Computed values

At the a Pourbaix diagram (r2SCAN, with tabulated energies of ions and oxides) level, Mg$_2$GeO$_4$ (Fd$\bar{3}$m) (pH: 7) shows a driving force to decompose in water at pH 7 and 1.23 V of 0.14 eV per atom, a share of its atoms other than O and H that dissolve or leave as gas at pH 7 and 1.23 V of 100 % and a volume of the solids with oxygen that it turns into at pH 7 and 1.23 V, over its own of 0.0.
According to PBEsol, SrB$_2$S$_4$ (Cccm) has a volume of 18.9 Å³/atom. Experimentally, SrB2S4 (R-3) has a volume of 21.93 Å³/atom (diffraction).